crystal  symmetry  system  theory  remark  result  experimental value
Hf4GaC2  Cmcm  (130) surface  r2SCAN meta-GGA  -  work function 3.93 eV  -
trigonal lithium hexathiohypodiphosphate (Li4P2S6)  P-3m1  -  r2SCAN meta-GGA  -  static dielectric constant 10.6  -
Fm-3m Pt(110) on Fm-3m Li3Sb(110), fit 3  -  -  r2SCAN+rVV10  this method failed a lab check: work of separation  work of separation 2.86 J/m²  -
monoclinic Li3H3ICl2Br3  Cm  -  DFT (PBEsol)  -  mean electronic relative permittivity 3.016; long-wavelength refractive index (mean over directions) 1.737  -
tetragonal PdNiPt8  P4/m  +0.8% biaxial strain in the (001) plane  HSE06 hybrid DFT  doubtful  energy relative to the unstrained cell 1.615 meV/atom; mean in-plane stress, positive in tension 2.160 GPa  -
BaScSn  P4/nmm  -  HISS  -  volume 34.1 Å³ per atom  -
LaGa3SnS7  P21/c  -  HSE06 hybrid DFT  -  calculated least direct gap 3.04 eV; calculated band gap with spin-orbit coupling 3.02 eV; calculated least direct gap with spin-orbit coupling 3.02 eV  -
GaSbO4  Pnc2  no spin  r2SCAN meta-GGA  -  formation energy -1.77 eV per atom  -
hexagonal strontium monoxide (SrO)  P6_3/mmc  -  r2SCAN meta-GGA  -  volume 17.1 Å³ per atom  SrO (Fm-3m): volume = 17.18 Å³/atom (diffraction)
Ca2NpTcN5  Cmc21  -  HSE06 hybrid DFT  -  calculated band gap 1.04 eV  -
tetragonal ordered Mg0.75Cd0.125Zn0.125O  P4/mmm  -  r2SCAN meta-GGA  -  electrons per atom (filled shells, Cd 4d) 9.9; band centre from the valence band top (filled shells, Cd 4d) -7.53 eV; electrons per atom (filled shells, Zn 3d) 9.9; band centre from the valence band top (filled shells, Zn 3d) -5.48 eV; electrons per atom (filled shells, O 2p) 5.5; band centre from the valence band top (filled shells, O 2p) -3.67 eV  -
orthorhombic Al2MgSiN4  Pmn2_1  -  a hybrid's calculation of manganese's light (HSE06 ΔSCF on r2SCAN+U's structure, scaled to measurement)  -  energy of Mn²⁺'s emission 1.936 eV  -